Calculated properties

compound & space group & system & functional & remark & result & measured \\
\hline
rock-salt LiI(110)/trigonal GeO$_{2}$(10$\bar{1}$1) & - & - & r2SCAN+rVV10 & - & shortest distance across 1.82 Å & - \\
Al8 Rh2 Ti1 & Immm, orthorhombic & - & r2SCAN & - & plasma frequency 3.13 eV; rms Fermi velocity 4.47 ×10⁵ m/s; resistivity times mean free path 24.7 ×10⁻¹⁶ Ω m²; lowest plasma frequency 2.06 eV; highest plasma frequency 4.51 eV; resistivity times mean free path along best axis 13.2 ×10⁻¹⁶ Ω m² & - \\
C$_{2}$H$_{8}$Cl$_{5}$Hg$_{2}$N & P2$_{1}$/c, monoclinic & - & r2SCAN+rVV10 & - & field gradient Vzz (N) 1.85 ×10²¹ V/m²; field gradient's asymmetry (N) 0.93; quadrupole coupling size (N) 0.917 MHz; highest NQR line (N) 0.900 MHz & - \\
Ca5Pd6Sn6 & Im-3m & - & r2SCAN & - & field gradient Vzz (Pd) -5.76 ×10²¹ V/m²; field gradient's asymmetry (Pd) 0.00; quadrupole coupling size (Pd) 91.9 MHz; highest NQR line (Pd) 27.6 MHz; field gradient Vzz (Sn) -0.91 ×10²¹ V/m²; field gradient's asymmetry (Sn) 0.00 & - \\
KRh2SbAs & I4mm & 121Sb Mössbauer spectrum & r2SCAN & - & isomer shift against InSb (Sb) 0.27 mm/s; quadrupole coupling (Sb) 5.21 mm/s; field gradient Vzz (Sb) -11.9 ×10²¹ V/m²; field gradient's asymmetry (Sb) 0.00 & - \\
Sb2 Se4 Sr1 & Cmcm, orthorhombic & - & HSE06 & - & calculated least direct gap 0.46 eV; calculated band gap with spin-orbit coupling 0.29 eV; calculated least direct gap with spin-orbit coupling 0.29 eV & - \\
Cu1 Ni1 Sn1 & P4$_{2}$/mmc, tetragonal & - & PET-OMat-S (machine-learned potential) & - & lowest optical phonon at the zone centre (negative if imaginary) 37.22 cm⁻¹ & - \\
dithorium triselenide & Pnma, orthorhombic & - & r2SCAN+rVV10 & - & states at the Fermi level 0.46 per eV per atom & - \\
Ac1 Np1 Rb2 Te4 & P2/m, monoclinic & - & HSE06 & - & calculated band gap 2.01 eV & - \\
distrontium stannate & Cmce, orthorhombic & under biaxial strain of -3% in the (100) plane, other dimensions fixed & DD-RSH-CAM & - & calculated band gap 6.91 eV & unstrained Sr2SnO4 (Cmce): optical gap 4.6 eV (roughly, at an unstated temperature, by optical absorption) \\
VIr contact on AlGaN$_{2}$(0001) & - & - & r2SCAN with HSE06 band edges & this method failed its lab check & electron barrier 2.01 eV; hole barrier 2.18 eV & - \\
a-HfBaAlO$_{x}$ (Hf:Ba:Al = 79:12:9) & - & - & r2SCAN with HSE06's shift & a learned potential made the glass & calculated Tauc gap 5.565 eV; refractive index at 633 nm 1.997 & - \\
YP5O14 & C2/c & Y vacancy, site 4e at 0 0.47 0.25 & r2SCAN with HSE06 band edges & - & unpaired electrons (charge +2) 1; unpaired electrons (charge +1) 0.00; unpaired electrons (charge 0) 1; unpaired electrons (charge -2) 1; unpaired electrons (charge -3) 0.00 & - \\
Fe2P-type Pt$_{2}$Ge & - & - & r2SCAN & - & interband ε2 (3 eV) 13; interband ε2 (5 eV) 9.5 & - \\
Rb2SiTeSeS & C2/m & - & r2SCAN+rVV10 & - & electron density of states mass 1.2 m_e; effective density of conduction states at 300 K 3.2e+19 per cm³; distance to the next conduction band 0.58 eV; hole mass 1.9 m_e; hole density of states mass 3.0 m_e; effective density of valence states at 300 K 1.3e+20 per cm³ & - \\
Al1 Ce1 Pd1 & P$\bar{6}$2m, hexagonal & - & r2SCAN & - & states at the Fermi level 1.30 per eV per atom & - \\